First-principles data

Pd4Cu3Ge in I4/mmm
functional: MACE-MPA-0 (machine-learned potential)
lowest zone-center optical phonon frequency (negative if imaginary): 81.49 cm-1

ramsdellite-type titanium dioxide, biaxially strained by +2.4% in the (100) plane, cell otherwise fixed
functional: DFT-PBEsol
E(ε) − E(0): 10.35 meV per atom
mean in-plane stress (negative in compression): 5.803 GPa

SrBiAsO6 in P312, -1.2% biaxial strain in the (0001) plane
functional: DFT (r2SCAN)
remark: without LO-TO splitting
top zone-centre optical mode: 670 cm-1

K3MnCr2S6 in C2/m
functional: DFT (r2SCAN)
valence-band effective DOS at room temperature: 1.6e+20 cm^-3
separation of the two highest valence bands in the VBM spin channel: 0.68 eV
energy distance to the opposite-spin VBM: 0.87 eV

FePaOsO6 in C2/c
functional: r²SCAN+U
volume: 12.4 Å^3/atom

In2Al2As3Bi in R3m
functional: DFT (r2SCAN)
remark: without LO-TO splitting
top zone-centre optical mode: 351 cm-1

LaRhAl5 in P4/mmm
functional: DFT (r2SCAN)
L* (CIELAB colour): 77
CIELAB a* (+ red, − green): 2
color parameter b*: -2
CIELAB chroma C*: 3

Ag8Zn3Ga2 in C2/m
functional: DFT (r2SCAN)
shortest Ag–Zn bond length: 2.52 angstrom
shortest Ag–Ga bond length: 2.59 angstrom
nearest-neighbour spacing d(Zn–Zn): 2.60 angstrom

AgAu3Al4S2Te6 in P1
functional: HSE12
calculated band gap: 2.29 eV

Ba2InSn3 in Cm
functional: PET-OMat-S (machine-learned potential)
remark: without LO-TO splitting
top zone-centre optical mode: 132 cm-1

Sc2InSn in P4/mmm
functional: DFT (r2SCAN)
T_CW: 465 K

amorphous Al2O3-B2O3-CaO-SiO2 (28.1 mol% Al2O3, 27.3 mol% SiO2 and 15.8 mol% B2O3, balance CaO)
functional: r²SCAN+rVV10
remark: a learned potential made the glass
constant-volume specific heat (harmonic approximation, 100 K): 0.278 J/(g K)
constant-volume specific heat (harmonic approximation, 150 K): 0.439 J/(g K)
constant-volume specific heat (harmonic approximation, 200 K): 0.574 J/(g K)
constant-volume specific heat (harmonic approximation, 250 K): 0.685 J/(g K)
constant-volume specific heat (harmonic approximation, 300 K): 0.775 J/(g K)
constant-volume specific heat (harmonic approximation, 400 K): 0.909 J/(g K)

Ce3Cd2As6 in P-1
functional: DFT (r2SCAN)
Ce 5d partial density of states at the Fermi level per eV per Ce atom: 0.043
Ce 4f partial density of states at the Fermi level per eV per Ce atom: 0.71
Cd 4d partial density of states at the Fermi level per eV per Cd atom: 0.001
As 4s partial density of states at the Fermi level per eV per As atom: 0.004
As 4p partial density of states at the Fermi level per eV per As atom: 0.057

Ca3CmTi4O12 in Pm
functional: r²SCAN+U
site-projected magnetic moment of curium: 6.39 μ_B

La3CuGeSe7 in P6_3
functional: r²SCAN+rVV10
m* of holes parallel to the (001) plane: 1.1 m_0
c-axis hole effective mass: 4.4 m_0

chalcopyrite ZnSiSb2
functional: r²SCAN+rVV10
root-mean-square displacement of Zn along one axis at 298 K: 0.116 angstrom
root-mean-square displacement of Si along one axis at 298 K: 0.097 angstrom
root-mean-square displacement of Sb along one axis at 298 K: 0.098 angstrom

Na4ThNp3S8 in R-3m
functional: DFT (r2SCAN)
number of electrons in occupied 3p states per S atom: 4.7
normalized first moment of the occupied S 3p projected density of states about E_F: -4.31 eV

Zr2Pd2In in P4/mbm
functional: DFT (r2SCAN)
Zr-site V_zz: 5.99 ×10²¹ V/m²
(V_xx − V_yy)/V_zz at the Zr site: 0.68
Zr NQCC (absolute value): 25.5 MHz
maximum zirconium nuclear quadrupole resonance (NQR) frequency: 7.11 MHz
Pd-site V_zz: 9.17 ×10²¹ V/m²
(V_xx − V_yy)/V_zz at the Pd site: 0.42

AgCuO2 in Pmmm
functional: DFT (r2SCAN)
logarithmic volume derivative of the magnetic moment: -7.90
K: 109 GPa
measured: AgCuO2 (C2/m): bulk modulus 118.2 GPa (high-pressure X-ray powder diffraction to 36 GPa)

CaIn2SrCl6 in R3
functional: hybrid DFT (HSE06)
electron effective mass m*: 0.77 m_0

Sc2Ru6BC in Fm-3m
functional: DFT (r2SCAN)
bare conduction-electron plasma energy E_p: 3.98 eV
position of the lowest plasmon resonance: 10.33 eV
solar absorptance of an opaque sample: 48 %
visible transmittance T_vis at a film thickness of 10 nm: 29 %
average imaginary part of the interband relative permittivity (800–2500 nm): 24

inverse Heusler Fe2CoSi in F-43m, temperature: 300
functional: DFT (r2SCAN)
proportion of heat-carrying phonon scattering due to four-phonon interactions in an r2SCAN BTE calculation at room temperature: 7.0 %
mean free path above which phonons carry half of the heat at room temperature (Boltzmann transport, r²SCAN): 26.3 nm

HfZr3O in R3
functional: r²SCAN+rVV10
calculated band gap: 0.00 eV

Ca2AlO3Cl in P4/nmm
functional: an estimate of Ce³⁺'s light (r²SCAN+U ΔSCF and a learned potential's force constants, scaled to measurement)
estimated Ce³⁺ 5d→4f emission energy: 3.08 eV

PtN2O2 in R-3m, +3% biaxial strain in the (0001) plane
functional: r²SCAN+D3(BJ)
volume: 13.9 Å^3/atom

RbMnInI4 in P2_1/m
functional: r²SCAN+U+rVV10
Mn NQCC (absolute value): 11.1 MHz
maximum manganese nuclear quadrupole resonance (NQR) frequency: 3.15 MHz
In-site V_zz: -1.67 ×10²¹ V/m²
(V_xx − V_yy)/V_zz at the In site: 0.54
In NQCC (absolute value): 31.1 MHz
maximum indium nuclear quadrupole resonance (NQR) frequency: 5.05 MHz

Cu3Au(111)/N-ended Ta2N(11−21) stack
functional: r²SCAN+rVV10
work of separation W_sep: 2.03 J/m^2
work of adhesion (capped at twice the metal surface energy): 2.03 J/m^2
θ_c: 76 °
interface distance d_int: 1.50 angstrom

KBiCu2F8 in I422
functional: DFT (r2SCAN)
bulk modulus divided by modulus of rigidity: 2.97
v_l: 4.24 km s⁻¹
sound velocity v_T (shear mode): 2.04 km s⁻¹
average speed of sound: 2.30 km s⁻¹
Debye temperature (Θ_D): 283 K
minimum lattice thermal conductivity: 0.79 W/(m K)

C15 CaNi2 in Fd-3m
functional: r²SCAN+DMFT at 600 K with a fixed double counting, paramagnetic
DMFT gap in the paramagnetic phase: 0.0 eV
correlation-induced mass enhancement calculated with DMFT: 1.41
measured: band gap 0 eV (a metal, no gap)

Cs2RuO4 in Pnma
functional: DFT (r2SCAN)
maximum phonon wavenumber: 847 cm-1
maximum ω_LO(Γ): 847 cm-1
average phonon frequency: 250 cm-1
first-moment Debye temperature: 479 K
max. phononic bandgap width: 486 cm-1
vibrational zero-point energy: 46.5 meV per atom

ordered Rb0.5K0.5HI2 in I422, I422 chemical order, 33% hetero-pairs
functional: DD-RSH-CAM
calculated band gap: 5.90 eV

MgNbFe2 in Fm-3m
functional: RPA@PBEsol
remark: doubtful: it includes the strain energy of another functional's geometry
ΔH_f: 0.13 eV per atom